La4IrPtAu2(001) surface in P2/m, #10, half a layer of Au termination above 2 La
functional: r2SCAN meta-GGA
surface energy γ: 0.80 J m-2

P63/mmc Dy(10-11) on Fm-3m CaF2(111)
functional: r²SCAN+rVV10 with HSE06 band edges
remark: this method failed a lab check: a barrier's change between two metals on one substrate; 4f levels left out
n-SBH: 1.86 eV
p-SBH: 7.64 eV

lithiated spinel LiCoO2
functional: r²SCAN+U
volume: 7.9 A^3/atom
measured: LiCoO2 (R-3m): volume 8.04 Å³/atom (298 K, diffraction)

MgV2O4(110) surface in I41/a, #88, half a layer of Mg termination above V2O4, pattern: 2 of 2 that end so
functional: r²SCAN+U
theoretical band gap at the surface: 1.12 eV

Cu3Sn4 in C2/m, #12
functional: r2SCAN meta-GGA
ħω_p (intraband, unscreened): 7.00 eV
lowest of the three principal unscreened plasma energies: 6.56 eV
lowest plasmon energy: 13.86 eV
negative of the ratio of the real to the imaginary part of the permittivity at 633 nm: 1.0
opaque-surface solar absorptance α_sol: 21 %
visible light transmittance of a 10 nm film: 16 %

C6H4Cl4GaNSTe in P-1
functional: r²SCAN+rVV10
S quadrupolar coupling constant C_Q (absolute value): 16.3 MHz
highest zero-field quadrupole resonance frequency of the S nuclei: 8.17 MHz

GeAs2Te4 in R-3m, #166
functional: r2SCAN meta-GGA
enthalpy of formation: 0.02 eV/atom

YInN2 in Pna21, #33
functional: r2SCAN meta-GGA
magnetization M: 0.00 μB per atom

CeRhAsN in P4/nmm, #129
functional: r2SCAN meta-GGA
mean atoms-in-molecules (AIM) basin volume for Ce: 17.8 Å³
mean atoms-in-molecules (AIM) basin volume for Rh: 17.8 Å³
mean atoms-in-molecules (AIM) basin volume for As: 20.1 Å³
mean atoms-in-molecules (AIM) basin volume for N: 12.9 Å³

Rb4RuO4 in C2/m, #12
functional: SCAN+rVV10
magnetization M: 0.22 μB per atom

Y3InO6 in Cmc21, temperature: 300
functional: HSE06 hybrid DFT
HSE06 BTE lattice thermal conductivity κ_L in the best-conducting direction at 300 K: 4.89 W/m-K
directionally averaged lattice thermal conductivity κ_L of the isotopically pure crystal at 300 K from the HSE06 phonon BTE: 3.75 W/m-K
four-phonon scattering fraction for heat-carrying phonons at 300 K (BTE, HSE06): 9.2 %
mean free path above which phonons carry half of the heat at 300 K (Boltzmann transport, HSE06): 34.0 nm
lattice thermal conductivity along the a axis at 300 K from the Boltzmann transport equation with HSE06: 3.21 W/m-K
κ_ph,b (300 K, HSE06 BTE): 3.15 W/m-K

HoAgSn in P63mc, #186
functional: r2SCAN meta-GGA
imaginary part of the interband dielectric function at 3 eV: 13
imaginary part of the interband dielectric function at 5 eV: 8.1

Zr3Hf3GeSi2 in P-62m
functional: PET-MAD-S 1.6 (machine-learned potential)
C44: 81.22 GPa
highest Γ-point phonon frequency of the simulation cell: 316.2 1/cm
Poisson's ratio (Voigt–Reuss–Hill average): 0.266
polycrystalline longitudinal elastic wave velocity v_l: 4.862 km/s
v_t (polycrystal): 2.744 km/s
θ_D from elastic constants: 337.2 K

amorphous (Ta2O5)0.724(BaO)0.276
functional: r²SCAN+rVV10
remark: a learned potential made the glass
specific mass: 7.11 g/cm^3

FeRh4Zn2In in P4/mmm, #123
functional: r2SCAN meta-GGA
shortest Fe–Rh distance: 2.60 Å
shortest Rh–Zn distance: 2.60 Å
shortest Rh–In distance: 2.68 Å

Nb4Rh5As5 in I-4
functional: r2SCAN meta-GGA
valence-band separation E_v1 − E_v2: 0.01 eV

ScNiRhPt in Pmmm, #47
functional: r2SCAN meta-GGA
logarithmic volume derivative of the magnetic moment: 1.19
bulk modulus B: 189 GPa

La2Ni3Zn5 in P-4m2, #115
functional: r2SCAN meta-GGA
spectral width of the hyperbolic regime: 0.00 eV
interband ε_2 averaged over 800–2500 nm: 46

MnCo3H4 in Pm-3m, #221
functional: r2SCAN meta-GGA
reflectance (λ = 450 nm): 57 %
reflectance (λ = 550 nm): 59 %
reflectance (λ = 633 nm): 60 %
reflectance (λ = 650 nm): 58 %

Rb2TiO3 in Cmce, #64, at 300 K
functional: r2SCAN meta-GGA
cubic anharmonicity of the forces at classical thermal amplitudes as a percentage of the harmonic term: 18
% of heat-carrying phonon scattering from 4ph processes: 23
coherence contribution to lattice thermal conductivity in percent: 21

LaNi2(110) on a Ti2N(110) substrate
functional: r²SCAN+rVV10
work of separation: 3.80 J m-2
shortest interatomic distance across the interface: 2.31 Å
Φ(LaNi2) − Φ(Ti2N): -0.74 eV

Ga5Al2As4Sb3 in R3m, #160
functional: DFT (PBEsol)
softest optical mode frequency at q = 0 (negative if unstable): 29.60 1/cm

KBaSb in P63/mmc, #194
functional: vdW-DF-C09
B_0: 27 GPa

CuPdGaO4 in Imma, #74
functional: r²SCAN+U
n(Cu 3d) per atom summed over filled states: 9.7
occupied Cu 3d band center relative to the valence band maximum: -1.12 eV
n(Pd 4d) per atom summed over filled states: 8.0
occupied Pd 4d band center relative to the valence band maximum: -4.23 eV
n(Ga 4s) per atom summed over filled states: 0.5
occupied Ga 4s band center relative to the valence band maximum: -6.55 eV

YPS in Pnma, #62
functional: r2SCAN meta-GGA
reflectance (λ = 450 nm): 36 %
reflectance (λ = 550 nm): 35 %
reflectance (λ = 633 nm): 34 %
reflectance (λ = 650 nm): 34 %

BaSrZnF6 in Imm2
functional: G0W0+BSE
exciton binding energy (lowest direct state): 1.611 eV
energy of the first bright exciton: 7.035 eV
refractive index at 589 nm including excitonic effects: 1.554

FeO in I41/acd, #142
functional: r²SCAN+U
B_0: 102 GPa
measured: FeO (wüstite, Fm-3m): bulk modulus 154 GPa (298 K, Drickamer press XRD compression)

C9H10N4O2S in P-1
functional: r²SCAN+rVV10
mean atoms-in-molecules (AIM) basin volume for C: 7.9 Å³
mean atoms-in-molecules (AIM) basin volume for H: 5.2 Å³
mean atoms-in-molecules (AIM) basin volume for O: 16.3 Å³
mean atoms-in-molecules (AIM) basin volume for N: 15.9 Å³
mean atoms-in-molecules (AIM) basin volume for S: 24.4 Å³

CaIr2P2 in P3221, #154, carbon-on-phosphorus substitution, in the growth that favours it most
functional: r²SCAN with HSE06 band edges
defect formation energy at mid-gap: 1.41 eV

HfSn2PtS8 in C2/m, #12, +3% biaxial strain in the (100) plane, other dimensions held
functional: HSE06 hybrid DFT
remark: without LO-TO splitting
maximum zone-center phonon frequency (no LO-TO splitting): 334 1/cm

Zr5N2 in C2/c, #15
functional: r2SCAN meta-GGA
remark: the crystal is unstable
energy released on reaction with solid magnesium: 0.16 eV per Mg atom

GaP in P42/mnm, #136, at 300 K
functional: r2SCAN meta-GGA
cubic anharmonicity of the forces at classical thermal amplitudes as a percentage of the harmonic term: 17
% of heat-carrying phonon scattering from 4ph processes: 12
coherence contribution to lattice thermal conductivity in percent: 0.00